Simulation summary

HSE06 hybrid DFT run on Fr2RbAlCl6 in Fm-3m finished: computed minimum direct band gap = 6.06 eV, computed energy gap including spin-orbit interaction = 6.03 eV, computed Eg^dir (with SOC) = 6.03 eV
HSE06 hybrid DFT run on KAgNpS3 in Cmcm finished: computed minimum direct band gap = 1.99 eV
r²SCANh run on zinc-blende CuI finished: computed minimum direct band gap = 2.45 eV, crystallographic density Dx = 5.74 g cm⁻³ [experimental value: band gap = 3.1 eV (zincblende), density = 5.68 g/cm³ (marshite, measured specific gravity)]
HSE06 hybrid DFT run on RbSn2BrCl4 in I4/mcm finished: computed minimum direct band gap = 3.45 eV, computed energy gap including spin-orbit interaction = 3.32 eV, computed Eg^dir (with SOC) = 3.37 eV
HSE06 hybrid DFT run on Ag2MgSnTe4 in I-42m finished: computed minimum direct band gap = 0.84 eV, computed energy gap including spin-orbit interaction = 0.61 eV
r2SCAN meta-GGA run on Zn3BeSe4 in P-43m finished: computed minimum direct band gap = 2.48 eV
HSE06 hybrid DFT run on KAgTcBr6 in P-31c finished: computed minimum direct band gap = 2.21 eV
r2SCAN meta-GGA run on Sr3Th2NpN6 in C2/m finished: computed minimum direct band gap = 0.41 eV, computed energy gap including spin-orbit interaction = 0.26 eV
DFT-LDA run on InAlO3 in Pnma finished: computed minimum direct band gap = 2.70 eV, computed energy gap including spin-orbit interaction = 2.70 eV
GW (G0W0@r²SCAN) run on α-SrCN2 finished: computed minimum direct band gap = 6.57 eV, quasiparticle weight at the valence band maximum = 0.80, quasiparticle residue at the bottom of the conduction band = 0.86, computed energy gap including spin-orbit interaction = 5.96 eV, computed Eg^dir (with SOC) = 6.57 eV
HSE06 hybrid DFT run on AuAsF6 in Ia-3 finished: computed minimum direct band gap = 2.54 eV, computed energy gap including spin-orbit interaction = 2.04 eV, computed Eg^dir (with SOC) = 2.04 eV
GW (G0W0@r²SCAN) run on ε-InSe in P-6m2 finished: computed minimum direct band gap = 1.41 eV, quasiparticle weight at the valence band maximum = 0.77, quasiparticle residue at the bottom of the conduction band = 0.79, computed energy gap including spin-orbit interaction = 1.39 eV, computed Eg^dir (with SOC) = 1.39 eV [experimental value: band gap = 1.31 eV (4 K, near-band-edge photoluminescence peak)]
HSE06 hybrid DFT run on YAgS2 in P-421m finished: computed minimum direct band gap = 2.23 eV, computed energy gap including spin-orbit interaction = 2.22 eV
r²SCAN+rVV10 run on C16H12N2 in P21/c finished: computed minimum direct band gap = 3.79 eV
HSE06 hybrid DFT run on CeNdGeCl2 in P3m1 (remark: 4f levels left out) finished: computed minimum direct band gap = 0.57 eV
HSE06 hybrid DFT run on K3Al2H9 in P63/mmc finished: computed minimum direct band gap = 4.44 eV, computed energy gap including spin-orbit interaction = 4.13 eV
r²SCAN+U run on KPbNiF6 in P312 finished: computed minimum direct band gap = 0.70 eV, computed energy gap including spin-orbit interaction = 0.32 eV
GW (G0W0@r²SCAN) run on AlGeP in P3m1 finished: computed minimum direct band gap = 1.94 eV, quasiparticle weight at the valence band maximum = 0.78, quasiparticle residue at the bottom of the conduction band = 0.79, computed energy gap including spin-orbit interaction = 1.42 eV, computed Eg^dir (with SOC) = 1.86 eV
r²SCAN+rVV10 run on C26H18N6O12 in P-1 finished: computed minimum direct band gap = 2.14 eV
GW (G0W0@r²SCAN) run on Al2SnO5 in Cmcm finished: computed minimum direct band gap = 6.37 eV, quasiparticle weight at the valence band maximum = 0.79, quasiparticle residue at the bottom of the conduction band = 0.85, computed energy gap including spin-orbit interaction = 6.20 eV, computed Eg^dir (with SOC) = 6.37 eV
HSE06 hybrid DFT run on Rb3RhF6 in C2/m finished: computed minimum direct band gap = 4.70 eV, computed energy gap including spin-orbit interaction = 4.59 eV, computed Eg^dir (with SOC) = 4.60 eV
HSE06 hybrid DFT run on C22H20N2O18U2 in P-1 finished: computed minimum direct band gap = 3.34 eV, computed energy gap including spin-orbit interaction = 3.27 eV, computed Eg^dir (with SOC) = 3.32 eV
r²SCAN+rVV10 run on PBrCl4 in P4/nmm finished: computed minimum direct band gap = 2.81 eV
HSE06 hybrid DFT run on C8H7BrO2Ru in P-1 finished: computed minimum direct band gap = 3.76 eV, computed energy gap including spin-orbit interaction = 3.72 eV